When PtSnSe (P213) is calculated with Boltzmann equation in r²SCAN+rVV10, the share of the lattice thermal conductivity that is tunnelling between modes at 300 K by the Boltzmann equation in r2SCAN is 0.75 %, the ratio of the best direction's lattice thermal conductivity to the worst's at 300 K by the Boltzmann equation in r2SCAN is 1.00, the lattice thermal conductivity in its worst direction at 300 K by the Boltzmann equation in r2SCAN is 11.99 W/(m K), the mean width of the phonons, as a share of their frequency, at 300 K by the Boltzmann equation in r2SCAN is 0.39 %, the mean lattice thermal conductivity at 300 K by the Boltzmann equation in r2SCAN is 11.99 W/(m K) and the mean lattice thermal conductivity in r2SCAN with dispersion forces at 300 K in grains of 20 nm is 2.453 W/(m K).
We ran DFT (r2SCAN) on monoclinic MnMg2N2 (No. 12) and found that its vibrational free energy (50 K) is 69 meV/atom, its vibrational free energy (100 K) is 68 meV/atom, its vibrational free energy (200 K) is 61 meV/atom, its vibrational free energy (298 K) is 47 meV/atom, its vibrational free energy (600 K) is -32 meV/atom and its vibrational free energy (1000 K) is -191 meV/atom.
We ran DFT (PBEsol) on monoclinic Al8P5As3 (No. 6) (remark: doubtful) and found that its static dielectric constant is 10.9.
We ran DFT (r2SCAN) on Fe2Pd9Zn (P4/mmm) and found that its states at the Fermi level is 0.70 per eV per atom.
We ran DFT (r2SCAN) on tetragonal PtNb4Ta4 (No. 139) and found that its width of hyperbolic range is 0.00 eV and its mean interband ε2 from 800 to 2500 nm is 56.
We ran hybrid DFT (HSE06) on tetragonal ZrHf2GeO8 (No. 121) and found that its volume is 10.8 Å³ per atom.
We ran DFT (r2SCAN) on A15 AuTa3 (ε_[001] = +1%, uniaxial) and found that its lowest optical phonon at the zone centre (negative if imaginary) is 71.73 cm⁻¹.
We ran DFT (LDA) on AgCrTeF2 (P4/mmm) (spins up-up-down) and found that its computed band gap is 0.00 eV.
We ran r²SCAN+rVV10 on MgMn2Te3 (Cmc21) and found that its magnetic moment is 0.00 μB per atom.
We ran r²SCAN+U on orthorhombic WNpCsO6 (No. 74) and found that its field gradient Vzz (Cs) is 0.60 ×10²¹ V/m², its field gradient's asymmetry (Cs) is 0.78, its quadrupole coupling size (Cs) is 0.050 MHz, its highest NQR line (Cs) is 0.010 MHz, its field gradient Vzz (W) is 9.85 ×10²¹ V/m² and its field gradient's asymmetry (W) is 0.08.
We ran r²SCAN+rVV10 on Co2PtSe6 (C2/m) and found that its plasma frequency is 2.56 eV, its rms Fermi velocity is 3.15 ×10⁵ m/s, its resistivity times mean free path is 26.1 ×10⁻¹⁶ Ω m², its lowest plasma frequency is 1.39 eV, its highest plasma frequency is 3.54 eV and its resistivity times mean free path along best axis is 14.2 ×10⁻¹⁶ Ω m².
Experimentally, Li3PO4 (Pnma) has a volume of 9.89 Å³/atom (diffraction). When Li3PO4 (P-43m) is calculated with PET-OMAD-S (machine-learned potential), the volume is 15.3 Å³ per atom.
We ran DFT (r2SCAN) on tetragonal HgCuRb2F6 (No. 139) and found that its electron mass (in the ab plane) is 1.8 m_e and its electron mass (along c) is 1.5 m_e.
When triclinic VGa2MgO6 (No. 1) is calculated with r²SCAN+U, the elastic constant (C11) is 371 GPa, the elastic constant (C12) is 165 GPa, the elastic constant (C13) is 123 GPa, the elastic constant (C22) is 317 GPa, the elastic constant (C23) is 113 GPa and the elastic constant (C33) is 332 GPa.
We ran DFT (r2SCAN) on CaPd9Bi2 (P4/mmm) and found that its mean Bader charge (Ca) is 1.33 e, its mean Bader charge (Pd) is -0.31 e and its mean Bader charge (Bi) is 0.72 e.
We ran SevenNet-l3i5 (machine-learned potential) on tetragonal CoTa4P(101) (No. 124) (thickness t = 3.8 Å) and found that its surface energy is 2.07 J/m².
When monoclinic Zn4BeSe2Te3 (No. 8) is calculated with r²SCAN+rVV10, the formation energy is -0.62 eV per atom.
When triclinic C32H36Cl2N4O4Ru (No. 2) is calculated with r²SCAN+rVV10, the electron density of states mass is 7.8 m_e, the effective density of conduction states at 300 K is 5.4e+20 per cm³, the distance to the next conduction band is 0.41 eV, the hole density of states mass is 14 m_e, the effective density of valence states at 300 K is 1.3e+21 per cm³ and the distance to the next valence band is 0.31 eV.
When cubic Sr2P7I (No. 198) is calculated with r²SCAN+rVV10, the electrons per atom (filled shells, P 3p) is 3.6, the electrons per atom (filled shells, I 5p) is 5.6 and the band centre from the valence band top (filled shells, I 5p) is -2.22 eV.
When the (102) surface of ErPtGa5 (P4/mmm) is calculated with DFT (r2SCAN), the surface energy is 0.96 J/m².
As measured, TiNi3 (P63/mmc) has a volume of 11.67 Å³/atom (diffraction). We ran HSEsol on eta-TiNi3 (P63/mmc) and found that its volume is 11.0 Å³ per atom.
We ran DFT (r2SCAN) on Rb2KDyF6 (P21/c) and found that its distance to the next valence band is 0.00 eV.
We ran r²SCAN+U+rVV10 on triclinic SnFeTl2Cl6 (No. 2) and found that its energy above hull is 45 meV/atom, its density is 4.85 g/cm³ and its formation energy with spin-orbit coupling is -1.113 eV/atom.
We ran DFT (r2SCAN) on orthorhombic Sn3Cu6AgNi2 (No. 44) (at 10 GPa) and found that its computed band gap is 0.00 eV.
When Fm-3m K2Te(110) on Pnma LaScO3(001) is calculated with r²SCAN+rVV10, the work of separation is 0.683 J/m², the shortest distance across is 2.78 Å and the interface dipole is -0.457 eV.
We ran r²SCAN+rVV10 on the In(101)–β-gallia-type Ga2O3(010) interface (remark: this method failed a lab check: a work of adhesion's change between two substrates) and found that its work of separation is 1.28 J/m², its work of adhesion (at most twice the metal's surface energy) is 1.03 J/m² and its contact angle is 0 degrees.
We ran r²SCAN+rVV10 on orthorhombic La3SiTe2 (No. 71) and found that its interband ε2 (0.5 eV) is 1.3, its interband ε2 (0.75 eV) is 0.54, its interband ε2 (1 eV) is 2.1, its interband ε2 (1.25 eV) is 6.2, its interband ε2 (1.5 eV) is 7.3 and its interband ε2 (2 eV) is 6.6.
We ran DFT (PBEsol) on cubic AlMo6Ge (No. 200) and found that its volume is 14.8 Å³ per atom.
We ran r²SCAN+U on LiCaCrF6 (P-31c) and found that its vibrational free energy (50 K) is 56 meV/atom, its vibrational free energy (100 K) is 55 meV/atom, its vibrational free energy (200 K) is 45 meV/atom, its vibrational free energy (298 K) is 27 meV/atom, its vibrational free energy (600 K) is -67 meV/atom and its vibrational free energy (1000 K) is -249 meV/atom.
When BiU3O4 (P4/mmm) is calculated with r²SCAN+U, the electrons per atom (filled shells, Bi 6s) is 1.6, the band centre from the Fermi level (filled shells, Bi 6s) is -10.68 eV, the electrons per atom (filled shells, Bi 6p) is 3.5, the band centre from the Fermi level (filled shells, Bi 6p) is -2.12 eV, the electrons per atom (filled shells, U 6d) is 1.6 and the band centre from the Fermi level (filled shells, U 6d) is -5.11 eV.
When monoclinic HfCrLiSe4 (No. 10) is calculated with DFT (r2SCAN), the electron density of states mass is 1.8 m_e, the effective density of conduction states at 300 K is 5.9e+19 per cm³, the distance to the next conduction band of its spin is 0.04 eV, the hole mass is 0.50 m_e, the hole density of states mass is 0.96 m_e and the effective density of valence states at 300 K is 2.4e+19 per cm³.
When SrAg5F8 (I-4m2) is calculated with DFT (r2SCAN), the electrons per atom (filled shells, Ag 4d) is 9.8, the band centre from the valence band top (filled shells, Ag 4d) is -1.64 eV, the electrons per atom (filled shells, F 2p) is 5.7 and the band centre from the valence band top (filled shells, F 2p) is -3.65 eV.